First-principles data

[r2SCAN meta-GGA] SiN2 in Pa-3: B0 = 352 GPa; vs measured: bulk modulus = 354 GPa